Benchmark for α-SnS (Pnma)

### Bulk modulus
| source | value | notes |
|---|---|---|
| expt. | 36.6 GPa | synchrotron powder XRD under pressure |
| expt. | 38.68 GPa | polycrystal, 97% dense, ultrasonic speeds |
| rVV10 | 31.32 GPa | calculated |
| LDA | 44.6 GPa | calculated |
| vdW-DF2 | 20.86 GPa | calculated |
| r2SCAN | 25 GPa | calculated |
| r2SCAN+rVV10 | 32.7 GPa | calculated |
| rev-vdW-DF2 | 32.35 GPa | calculated |

### Band gap
| source | value | notes |
|---|---|---|
| expt. | 1.1 eV | orthorhombic, approximate |
| expt. | 1.09 eV | 300 K, indirect |
| expt. | 1.01 eV | powder, diffuse reflectance spectroscopy |
| GW (G₀W₀@PBE) | 1.06 eV | calculated |
| v2-sregTM | 1.03 eV | calculated |
| r2SCAN | 1.17 eV | calculated |
| mBJ | 1.33 eV | calculated |
| PBE0 | 1.93 eV | calculated |
| GW (G₀W₀@PBEsol) | 1.07 eV | calculated |
| AM05 | 0.69 eV | calculated |
| LDA (VWN) | 0.78 eV | calculated |
| DD-RSH-CAM with spin-orbit coupling | 1.31 eV | calculated |
| HSE06 | 1.19 eV | calculated |
| r2SCAN+rVV10, corrected for spin-orbit coupling | 0.96 eV | calculated |
| PBEsol | 0.58 eV | calculated |
| QSGW with the vertex | 1.32 eV | calculated |
| WC | 0.89 eV | calculated |

### Lattice thermal conductivity at 300 K
| source | value | notes |
|---|---|---|
| expt. | 2.42 W/(m K) | thermal conductivity, single crystal, 300 K, light flash and DSC |
| expt. | 1.918 W/(m K) | thermal conductivity, polycrystal, 99% dense, 323 K, total conductivity from thermal diffusivity |
| expt. | 1.23 W/(m K) | thermal conductivity, polycrystal, 295 K, less the electrons' part, laser flash |
| PET-OMat-S (machine-learned potential) | 1.643 W/(m K) | calculated |
| r2SCAN | 2.655 W/(m K) | calculated |
| Boltzmann equation in r2SCAN+rVV10 | 2.47 W/(m K) | calculated |
| r2SCAN+rVV10 | 2.5 W/(m K) | calculated |

### Density
| source | value | notes |
|---|---|---|
| expt. | 5.08 g/cm³ | 288 to 298 K |
| expt. | 5.22 g/cm³ | orthorhombic, 298 K |
| expt. | 5.197 g/cm³ | herzenbergite, calculated from X-ray cell |
| expt. | 5.2 g/cm³ | orthorhombic |
| PBE | 4.897 g/cm³ | calculated |
| optB86b-vdW | 5.13 g/cm³ | calculated |
| r2SCAN | 4.9 g/cm³ | calculated |
| optB88-vdW | 4.94 g/cm³ | calculated |
| HSE06 | 4.942 g/cm³ | calculated |
| r2SCAN+rVV10 | 5.1 g/cm³ | calculated |
| rVV10 | 4.822 g/cm³ | calculated |
| vdW-DF3-opt2 | 5.13 g/cm³ | calculated |
| r2SCAN+D4 | 4.77 g/cm³ | calculated |
| rev-vdW-DF2 | 5.088 g/cm³ | calculated |

### Transverse speed of sound
| source | value | notes |
|---|---|---|
| expt. | 1701 m/s, or 1.701 km/s | ultrasonic pulse echo |
| r2SCAN+rVV10 | 2.07 km/s | calculated |
| OFR2 | 2.02 km/s | calculated |
| PBEsol | 2.14 km/s | calculated |
| vdW-DF2 | 1.62 km/s | calculated |
| revPBE+D3 | 2.24 km/s | calculated |
| optB86b-vdW | 2.08 km/s | calculated |
| rVV10 | 1.96 km/s | calculated |
| revPBE | 1.55 km/s | calculated |
| rev-vdW-DF2 | 2.021 km/s | calculated |
| vdW-DF3-opt2 | 2.07 km/s | calculated |
| r2SCAN | 1.91 km/s | calculated |
| PBE | 1.83 km/s | calculated |
| LDA | 2.22 km/s | calculated |
| BLYP | 1.05 km/s | calculated |

### Heat capacity at 300 K
| source | value | notes |
|---|---|---|
| expt. | 49.3 J/(mol K) | heat capacity, 298 K |
| r2SCAN | 47.66 J/(K mol SnS) | calculated |